{"compound": "trigonal silver platinum iridium oxide AgPtIrO6", "space_group": "P-31c", "method": "DFT (r2SCAN)", "abs(m_spin) on Ir (SOC) [Bohr magnetons]": 0.62}
{"compound": "Cu2Cd0.917Mg0.083SiSe4", "space_group": "Pmn21", "system": "disordered solid solution", "method": "DFT (r2SCAN)", "ΔH_mix [meV/atom]": 0.1, "mixing enthalpy interaction parameter [eV per shared site]": 0.012, "ρ [g/cm^3]": 5.35, "relative volume deviation from Vegard's law [%]": 0.0}
{"compound": "orthorhombic strontium magnesium germanide SrMgGe", "space_group": "Pnma", "system": "missing strontium atom (v_Sr), in the growth that favours it most", "method": "r2SCAN with HSE06 band edges", "ΔE_f(q = 0) with the Fermi energy at the VBM [eV]": 1.50, "ΔE_f(q = -1) with the Fermi energy at the VBM [eV]": 1.51, "ΔE_f(q = -2) with the Fermi energy at the VBM [eV]": 1.54}
{"compound": "rhombohedral Co-Ru-Al compound CoRuAl6", "space_group": "R3m", "method": "DFT-PBEsol", "ρ [g/cm^3]": 4.564, "average nearest-neighbor distance [angstrom]": 2.641, "length of lattice vector a [angstrom]": 2.784, "lattice parameter c [angstrom]": 52.33, "mean distance d_avg of the 12 nearest atoms from the Ru site [angstrom]": 2.664}
{"compound": "orthorhombic strontium copper oxide Sr2CuO3", "space_group": "Immm", "system": "+2% uniaxial strain along [001]", "method": "HISS", "computed bandgap energy [eV]": 0.0, "expt.": "unstrained Sr2CuO3 (single-chain cuprate, Immm): band gap 1.5 eV"}
{"compound": "rhombohedral magnesium cadmium telluride MgCdTe2(11-20) surface", "space_group": "R3m", "system": "4.6 Å film", "method": "DFT-PBEsol", "surface ionization potential [eV]": 5.6}
{"compound": "triclinic Cs2SiOS2", "space_group": "P-1", "method": "r2SCAN+rVV10", "volume [Å³ per atom]": 30}
{"compound": "cubic Ti-Fe-Al compound TiFe4Al", "space_group": "F-43m", "method": "DFT (r2SCAN)", "L*": 80, "a* coordinate in CIELAB color space": 2, "CIELAB b*": 2, "CIE 1976 a,b chroma": 3}
{"compound": "MgCrVO4", "space_group": "Imma", "method": "hybrid DFT (HSE06)", "computed bandgap energy [eV]": 2.7}
{"compound": "monoclinic silver magnesium gallium selenide AgMgGaSe3", "space_group": "Cm", "method": "r2SCAN+rVV10 and r2SCAN", "remark": "signs depend on the cell's orientation", "e31 component of the piezoelectric stress tensor [C/m2]": 0.11, "e32 component of the piezoelectric stress tensor [C/m2]": -0.11, "e33 component of the piezoelectric stress tensor [C/m2]": 0.06, "e35 component of the piezoelectric stress tensor [C/m2]": 0.09}
{"compound": "Al on 4H-SiC(000-1)", "method": "DFT (r2SCAN)", "interfacial energy σ [J m-2]": 1.51}
{"compound": "rhombohedral Ta-V-Mo compound TaV2Mo2", "space_group": "R-3m", "method": "DFT (r2SCAN)", "spectral width of the hyperbolic regime [eV]": 0.00, "avg. Im ε_inter for λ from 800 to 2500 nm": 61}